DFT results

MnTi3S8 (space group R-3m, No. 166) / r2SCAN+rVV10 / E_f: -1.31 eV/atom
α-FeP4 (space group P21/c) / r2SCAN / length of lattice vector a: 4.617 angstrom / length of lattice vector b: 13.648 angstrom / cell length c: 6.998 angstrom / lattice parameter β: 101.54 deg
ScAlRh2 (space group Fm-3m, No. 225), fixed ScZrRh2 cell / SevenNet-l3i5 (machine-learned potential) / softest optical mode frequency at q = 0 (negative if unstable): 96.90 1/cm
NaCdPO4 (space group I-4, No. 82) / mBJ / effective mass of electrons: 0.68 m0
Ca3SnSe4 (space group P4/mmm, No. 123) / r2SCAN / magnetization M: 0.00 μB/atom
Fr5NaBr6 (space group C2/m, No. 12) / r2SCAN+rVV10 / mean atomic volume: 45.1 Å³/atom
B-Ta2O5, spin polarisation off / r2SCAN / calculated direct band gap: 3.85 eV [experimental value: Ta2O5 (Amm2): band gap 4.0 eV (powder, diffuse reflectance)]
Pd2MnIn (space group Fm-3m), (111) surface, ending in Pd over In / r2SCAN / vacuum work function: 4.37 eV
β-GaAlO3, temperature: 300, grain: 20 / Boltzmann equation in the hybrid HSE06 / HSE06-BTE ⟨κl⟩ at 300 K: 25.77 W m-1 K-1 / min. principal κL (300 K, BTE, HSE06): 19.35 W m-1 K-1 / HSE06 Boltzmann-transport lattice thermal conductivity anisotropy (highest/lowest direction) at 300 K: 1.79 / mean relative phonon linewidth at 300 K (BTE, HSE06): 0.96 % / relative coherence contribution to the lattice thermal conductivity at 300 K (BTE, HSE06): 1.11 % / HSE06 mean lattice thermal conductivity κ_lat at 300 K including boundary scattering in 20 nm grains: 8 W m-1 K-1
Nb3Ge (space group I-4, No. 82) / r2SCAN / mean interband ε″ (800–2500 nm): 54
Pd6Al2P (space group P-62m) / r2SCAN / E_f: -0.73 eV/atom
I4/mmm Rb2HgO2(001) on a P-421m BaS3(100) substrate / r2SCAN+rVV10 / work of separation W_sep: 0.17 J m-2 / shortest nearest-neighbour distance across the interface: 3.36 angstrom / interface dipole (ID): -0.68 eV
ScMnIr (space group Imma, No. 74) / PET-OMat-S (machine-learned potential) (remark: doubtful: it relaxed to a cell whose proportions differ from the given one's by over 8%) / Voigt–Reuss–Hill shear modulus: 71.61 GPa / aggregate Young's modulus Y (VRH): 184.9 GPa / νH: 0.291 / polycrystalline P-wave velocity: 4.883 km/s / S-wave velocity of the polycrystalline material: 2.650 km/s / θD from elastic constants: 350.4 K
In2P2O7 (space group P21/c, No. 14), conduction electrons / HSE06 + SOC / Seebeck coefficient (1e+18 cm⁻³ doping, 300 K): -555 uV/K / Seebeck coefficient (1e+19 cm⁻³ doping, 300 K): -358 uV/K / Seebeck coefficient (1e+20 cm⁻³ doping, 300 K): -174 uV/K / Seebeck coefficient (1e+21 cm⁻³ doping, 300 K): -53 uV/K
CoNi3Si8 (space group Pm-3m), neutral Co vacancy, Co-rich / r2SCAN / formation energy before geometry optimization: 3.86 eV / change in net magnetic moment: 0.0 Bohr magnetons
Ba2CaO2F2 (space group I4/mmm, No. 139) / r2SCAN / electric field gradient Vzz at F: -0.86 ×10²¹ V/m² / η of the EFG at F: 0.00
Mg2CdP2 (space group P3m1, No. 156) / TASK / mh* (harmonic average over directions): 0.416 m0
C14H18N4O12Zn (space group P-1) / r2SCAN+rVV10 / electron density-of-states effective mass: 2.7 m0 / Nc at 300 K: 1.1e+20 per cm³ / energy of the next conduction band above the lowest one: 0.30 eV / effective mass (holes): 8.7 m0 / mdh*: 11 m0 / VB effective density of states at 300 K: 9.2e+20 per cm³
Ba2CuZn(001) surface (space group Amm2, No. 38) / r2SCAN (remark: on the second side of (001), N next to Ba, H to Cu) / EFS(NH3 dissociation, adjacent fragments, r²SCAN): -1.50 eV
CuAuGa2O4 (space group P-6m2) / r2SCAN / bulk-to-shear modulus ratio: 2.81 / vl: 5.57 km/s / transverse elastic wave velocity vt: 2.74 km/s / vm: 3.07 km/s / Debye characteristic temperature: 406 K / amorphous limit of the lattice thermal conductivity: 1.2 W m-1 K-1
Si2O3Br2 (space group I213) / r2SCAN / calculated bandgap: 5.29 eV
HfSe3 (space group P21/m, No. 11) / r2SCAN+rVV10 / rms displacement u_rms of Hf along [100] at T = 298 K: 0.086 angstrom / b-axis RMS displacement of Hf at 298 K: 0.072 angstrom / root-mean-square displacement of hafnium along the c axis at 298 K: 0.089 angstrom / rms displacement u_rms of Se along [100] at T = 298 K: 0.091 angstrom / b-axis RMS displacement of Se at 298 K: 0.101 angstrom / root-mean-square displacement of selenium along the c axis at 298 K: 0.109 angstrom
FeGaF5 (space group C2/m, No. 12) / r2SCAN+U / mean atomic spin moment of iron including its induced spin density: 4 Bohr magnetons
CdV2O4 (space group I41/a, No. 88) / r2SCAN+U / effective mass of electrons: 31.00 m0
MgGaSn (space group I4mm, No. 107), 119Sn nuclear gamma resonance (NGR) spectrum / r2SCAN / Sn IS vs. CaSnO3 or SnO2: 2.59 mm/s / nuclear quadrupole splitting of Sn: 0.45 mm/s / electric field gradient Vzz at Sn: -5.46 ×10²¹ V/m² / η of the EFG at Sn: 0.00
CdCN2 (space group R-3m), +1.5% uniaxial strain along [11-20] / optB86b-vdW / calculated bandgap: 2.25 eV
CoNi14Cu (space group Amm2), neutral Cu-on-Ni antisite (site 6 of 7), 48-atom cell, from the pure elements / BEEF-vdW (remark: doubtful: it includes the strain energy of another functional's geometry) / E_form: 0.24 eV
filled skutterudite NdOs4As12 / r2SCAN / E_f: -0.41 eV/atom
15R-ZnS / r2SCAN (remark: signs depend on the cell's orientation) / second-order NLO tensor element d33: 11.3 pm/V / second-order NLO tensor element d31: -4.57 pm/V / second-order NLO tensor element d22: 1.59 pm/V
HgMnTe2 (space group R3m, No. 160) / r2SCAN+rVV10 / average vibrational frequency of the mercury atoms: 32 1/cm / average vibrational frequency of the manganese atoms: 182 1/cm / average vibrational frequency of the tellurium atoms: 89 1/cm
Y5Ir4Ge10 (space group P4/mbm, No. 127) / r2SCAN / D(EF) with spin-orbit interaction: 0.37 per eV per atom
Rb2CaCdSb2 (space group Ibam, No. 72) / r2SCAN+rVV10 / formation energy relative to the convex hull: 0.0 meV atom⁻¹ / cohesive energy per atom: 2.56 eV/atom / mass density: 4.28 g/cm3 / formation energy with SOC: -0.756 eV/atom